Cu3ScO6 in Cmmm; DFT (r2SCAN); energy above hull: 51 meV/atom; cohesive energy: 4.66 eV/atom; density: 5.43 g/cm³
monoclinic Ni3SeTe in #11; r²SCAN+rVV10; largest atomic moment: 0.56 μB; magnetisation: 0.00 T; size of the spin polarisation at Fermi level: 0.00 %; lead of parallel spins over the best other order: -5 meV per magnetic atom
film of Re2P on β-Ga2O3(001); r²SCAN with HSE06 band edges (remark: this method failed its lab check); electron barrier: 0.65 eV; hole barrier: 3.53 eV
trigonal F6Nb3S2Se4Si2 in #143; optB86b-vdW; net magnetic moment: 0.0 μB/atom
monoclinic As4Hf2Ni2Pd2Ti in #6; DFT (r2SCAN); field gradient Vzz (Ti): -1.28 ×10²¹ V/m²; field gradient's asymmetry (Ti): 0.51; quadrupole coupling size (Ti): 7.67 MHz; highest NQR line (Ti): 1.60 MHz
half-Heusler PtSnTh; DFT (r2SCAN) (remark: signs depend on the cell's orientation); second-harmonic coefficient (d14): -272 pm/V
orthorhombic CuSiV in #51; DFT (r2SCAN); net magnetic moment: 0.0 μB/atom
tetragonal FeRuTaTi in #99; DFT (r2SCAN); plasma frequency: 4.38 eV; rms Fermi velocity: 4.41 ×10⁵ m/s; resistivity times mean free path: 12.0 ×10⁻¹⁶ Ω m²; lowest plasma frequency: 4.30 eV; highest plasma frequency: 4.55 eV; resistivity times mean free path along best axis: 10.7 ×10⁻¹⁶ Ω m²
BaAgB9O15 in R3c; DFT (r2SCAN); energy above hull: 0.0 meV/atom; cohesive energy: 6.53 eV/atom; density: 3.04 g/cm³
tetragonal Ag2Al2Sr in #129; DFT (r2SCAN); density of states within about 0.2 eV of the Fermi level: 0.464 states/eV per atom
Ba2Co(SeO3)2Cl2 in Pnnm, at 300 K; r²SCAN+U; lattice thermal conductivity: 1.3 W/(m K); isotopically pure lattice thermal conductivity: 1.3 W/(m K); lattice thermal conductivity in 100 nm grains: 1.2 W/(m K); lattice thermal diffusivity: 0.70 mm²/s; isochoric heat capacity: 1.92 MJ/(m³ K); heat capacity weighted anharmonic linewidth percent of frequency: 3.6
tetragonal magnesium germanium diphosphide in #122; DFT (r2SCAN); electronic permittivity by r2SCAN: 8.36
TiWAlC in P-6m2, -0.5% uniaxial strain along [1-100]; DFT (PBEsol); volume: 13 Å³/atom
monoclinic Ba2CuF14Fe2Mg in #15; r²SCAN+U; volume: 13 Å³/atom
orthorhombic KO4TiY in #57; DFT (r2SCAN); electrons per atom (filled shells, O 2p): 5.0; band centre from the valence band top (filled shells, O 2p): -1.86 eV
film of PtSn4 on AlGaN2(000-1); DFT (r2SCAN); interface energy: 1.92 J/m²
tetragonal BIn2LaRu2 in #123, neutral V_Ru, supercell size: 24 atoms; DFT (PBEsol); density of states within about 0.4 eV of the Fermi level: 0.515 states/eV per atom
monoclinic Sb4Si2Te13 in #3, treated as non-magnetic; r²SCAN+rVV10; volume: 33 Å³/atom
CSi3 in Cm; DFT (r2SCAN); lowest optical phonon at the zone centre (negative if imaginary): 122.9 cm⁻¹
monoclinic At4CoCs2 in #11; r²SCAN+rVV10; field gradient Vzz (Co): 0.74 ×10²¹ V/m²; field gradient's asymmetry (Co): 0.36; quadrupole coupling size (Co): 7.54 MHz; highest NQR line (Co): 1.60 MHz
cubic Mg2NSc6 in #225; DFT (r2SCAN); net magnetic moment: 0.0 μB/atom
film of AuPb2 on AlGaAs2(110); DFT (r2SCAN); interface energy: 0.63 J/m²
FeSi-type ruthenium monosilicide in #198, V_Ru, in the growth environment that most promotes this defect; r²SCAN with HSE06 band edges; formation energy with Fermi level at valence band top (charge 0): 1.40 eV; formation energy with Fermi level at valence band top (charge -1): 1.41 eV; formation energy with Fermi level at valence band top (charge -2): 1.45 eV
rhombohedral GeLa6Te7 in #146; r²SCAN+rVV10; bulk modulus: 55 GPa
PdSe2 in Pa-3, at 8 GPa; DFT (PBEsol); shear modulus (Hill average): 29.55 GPa; Young's modulus (Hill average): 82.70 GPa; elastic constant C11: 178.8 GPa; elastic constant C12: 116.4 GPa; elastic constant C44: 28.49 GPa; Poisson's ratio (Hill average): 0.400
8H-carborundum, -3% uniaxial deformation along [1-100]; PET-OMAD-S (machine-learned potential); volume: 10 Å³/atom; vs measured: unstrained SiC (8-layer polytype, P63mc): volume 10.34 Å³/atom (diffraction)
R-3c TeO3(0001) on P63/mmc WSe2(0001); r²SCAN+rVV10 with HSE06 band edges; valence offset (film less substrate): -3.19 eV; conduction offset (film less substrate): -1.46 eV
monoclinic As4HfNi4Ti2 in #6; DFT (r2SCAN); plasma frequency: 1.16 eV; rms Fermi velocity: 1.95 ×10⁵ m/s; resistivity times mean free path: 77.1 ×10⁻¹⁶ Ω m²; lowest plasma frequency: 1.01 eV; highest plasma frequency: 1.28 eV; resistivity times mean free path along best axis: 65.9 ×10⁻¹⁶ Ω m²
orthorhombic F7KSc2 in #65, Zr_Sc; r²SCAN with HSE06 band edges; zero phonon line (hole capture at charge 0): 7.17 eV; relaxation energy (hole capture at charge 0): 1.05 eV; mean phonon energy (hole capture at charge 0): 72 meV; lower bound on the Huang Rhys factor (hole capture at charge 0): 14.7; classical barrier to nonradiative capture (hole capture at charge 0): 8.89 eV; emission peak if radiative (hole capture at charge 0): 6.12 eV
tetragonal Ba3F2In2O5 in #139, (001) surface plane, top layer F, then Ba; DFT (r2SCAN); calculated gap at face: 2.42 eV
CeBiNSe2 in P4/nmm; r²SCAN+rVV10 shifted to the HSE06 gap; calculated onset above band gap: 0.03 eV; onset of direct absorption at 10 per μm: 1.31 eV; direct absorption at 589 nm: 58 per μm; efficiency of an ideal solar cell 0.5 μm thick by direct absorption: 30.3 %
orthorhombic MnPd5 in #65; DFT (r2SCAN); density: 10.92 g/cm³; cohesive energy: 4.22 eV/atom; states at Fermi level: 0.713 per eV per atom